Simulation summary

| Formula | Space group | System | Theory | Remark | Result | lab value |
|---|---|---|---|---|---|---|
| MnTlNaCl4 | P2_1/m | - | r²SCAN+U+rVV10 | - | Weiss temperature -6.8 K | - |
| bixbyite indium(III) oxide | Ia-3 | nitrogen-on-oxygen substitution (NO) | r²SCAN with HSE06 band edges | - | zero-phonon line for hole capture in charge state -1 2.01 eV; lattice reorganization energy λ (h⁺ capture, initial q = -1) 0.76 eV; mean phonon energy of the q → q + 1 hole-capture transition with q = -1 44 meV; lower limit on the Huang–Rhys factor for hole capture by a center of charge -1 17.1; classical barrier for nonradiative hole capture in charge state -1 0.51 eV; emission maximum assuming radiative hole capture by a center of charge -1 1.25 eV | - |
| In2PdBaSi | I4mm | - | r2SCAN | - | average atomic basin volume of barium from Bader analysis 26.1 Å3; average atomic basin volume of palladium from Bader analysis 24.5 Å3; average atomic basin volume of indium from Bader analysis 23.4 Å3; average atomic basin volume of silicon from Bader analysis 24.7 Å3 | - |
| Sn2Mg2PAs3 | C2 | bismuth-on-tin substitution (BiSn), 1-in-8 replacement | r2SCAN | - | calculated largest energy gap near the Fermi level 0.348 eV; calculated E_LUMO − E_HOMO 0.000 eV | - |
| Rh2NiNb | P4/mmm | - | r2SCAN | - | resistivity–mean free path product along the worst axis 17.6 ×10⁻¹⁶ Ω m²; current spin polarisation P -25 % | - |
| SnHgPb2S4 | Pmm2 | - | r2SCAN | - | cell volume per atom 24.7 A^3/atom | - |
| Cu2SrO4 | I4_1/a | interstitial copper (Cu_i) | r²SCAN with HSE06 band edges | further charges may be stable | number of unpaired electrons in the +3 charge state 0.00; number of unpaired electrons in the +2 charge state 1; number of unpaired electrons in the +1 charge state 0.00; number of unpaired electrons in the -1 charge state 2 | - |
| SnInAg2Te4 | I-42m | - | r²SCAN+rVV10 | - | CIE 1976 lightness 59; CIELAB a* (+ red, − green) -1; CIE b* -3; C* value in CIELAB color space 3 | - |
| AuY | Pnma | - | r2SCAN | - | calculated band gap 0.00 eV | - |
| MgInAlTe4 | I-4 | Be on Al's site | r²SCAN+rVV10 with HSE06 band edges | - | acceptor level (0/-) above E_v 0.11 eV; acceptor level (0/-) below E_c 2.07 eV | - |
| C6H4Br2O2Se | Pc | at 2 GPa | rVV10 | - | cell volume per atom 12.3 A^3/atom | C6H4Br2O2Se (Pc) at ambient pressure: volume = 13.96 Å³/atom (120 K, diffraction) |
| ZnNiFe2 | P4mm | - | r2SCAN | - | total magnetic moment per atom 1.49 μ_B/atom | - |
| Ag9BS6 | P1 | - | r2SCAN | - | DOS effective mass m_d* of the conduction band 0.17 m_0; effective conduction band density of states (300 K) 1.8e+18 cm^-3; E_CB2 − E_CB1 1.94 eV; hole mass 1.6 m_0; hole DOS mass m_dh 3.0 m_0; effective density of states in the valence band at 300 K 1.3e+20 cm^-3 | - |
| Ti2VRh | P4/mmm | - | r2SCAN | - | elastic modulus c11 219 GPa; elastic modulus c12 131 GPa; elastic modulus c13 115 GPa; elastic modulus c33 268 GPa; elastic modulus c44 81.9 GPa; elastic modulus c66 75.2 GPa | - |
| ZnMn2O4 | I41/amd | - | r²SCAN+U | - | compression modulus 157 GPa | bulk modulus = 197 GPa (powder, high-pressure X-ray diffraction) |
| β-NaFeO2-type cadmium germanium nitride(100) surface | - | - | r2SCAN | - | surface ionization potential 5.35 eV | - |
| Zr3CoAl3Si2 | P-62m | - | r2SCAN | metallic, and in good metals electrons carry most of the heat | B/G 1.62; longitudinal elastic wave velocity (v_l) 6.85 km/s; transverse speed of sound 3.99 km/s; average speed of sound 4.42 km/s; Debye temp. 518 K; amorphous limit of the lattice thermal conductivity 1.3 W/m·K | - |
| chalcopyrite CdSiSb2(103) surface | - | - | r²SCAN+rVV10 | - | surface energy per unit area 0.66 J/m² | - |
| Sn4CuPd | Fmmm | neutral tin-on-palladium antisite defect (SnPd), pure-element reservoirs, 24-atom supercell | HSE06 | doubtful: it includes the strain energy of another functional's geometry | formation enthalpy 2.85 eV | - |
| SnCa5 | Cmmm | - | r2SCAN | - | density of states at the Fermi energy 0.59 per eV per atom | - |
| C22H24Cd2N6O14 | P-1 | - | HSE06 | - | calculated band gap 4.09 eV | - |
| Y6P5Se | C2/m | (010) surface, ending in Y2PSe over Y2P2 | r2SCAN | - | work function 3.09 eV | - |
| AuIn2 | I4/mcm | - | revTPSS | - | N(E) within ~0.2 eV of E_F 0.385 states/eV per atom | - |
| Co2RhNb2 | P4/mbm | - | r2SCAN | - | lattice parameter along the a axis 6.794 Å; lattice parameter c 3.002 Å; calculated density 9.744 g cm⁻³; nearest-neighbor distance averaged over all atoms 2.472 Å; minimum interatomic distance 2.421 Å | - |
| double perovskite IrMgEu2O6 | - | - | PBEsol+U | - | electronic part of the relative permittivity (ε_el) 7.41; vibrational part of the static dielectric constant 12.3; refractive index 2.72; optical birefringence 0.388; sub-bandgap reflectance 0.214; electronic polarizability 19.1 Å³ per formula unit | - |
| Ba7SnB6O18(11-20) surface | R-3 | half a plane of Ba2O2 termination above Ba | r2SCAN | - | surface relaxation Δz of the outer Ba atoms (relative to the slab center, outward positive) -0.21 Å; surface relaxation Δz of the outer O atoms (relative to the slab center, outward positive) -0.17 Å | - |
| CoLiNaO3 | C2/c | - | r²SCAN+U | - | energy above the hull (EAH) 68 meV/atom; calculated density 3.66 g cm⁻³ | - |
| OsCl3 (osmium trichloride) | R-3m | - | r²SCAN+rVV10 | - | total magnetic moment per atom 0.00 μ_B/atom | - |
| zinc-blende GaSb | F-43m | - | r²SCAN+rVV10 | - | rms atomic displacement of gallium per Cartesian direction at 298 K 0.107 Å; rms atomic displacement of antimony per Cartesian direction at 298 K 0.099 Å | - |
| CrAl19O30 | P1 | - | r²SCAN+U | - | compression modulus 255 GPa | - |
| Zn3Pt2Sr | P6/mmm | - | r2SCAN | - | resistivity–mean free path product along the worst axis 21.3 ×10⁻¹⁶ Ω m² | - |
| Nb3TaP8 | P1 | biaxially strained by +3.6% in the (001) plane | r2SCAN | - | lattice parameter along the a axis 4.896 Å; lattice parameter b 6.822 Å; lattice parameter c 6.691 Å; calculated density 5.842 g cm⁻³; nearest-neighbor distance averaged over all atoms 2.483 Å; min. Nb–1NN distance 2.587 Å | - |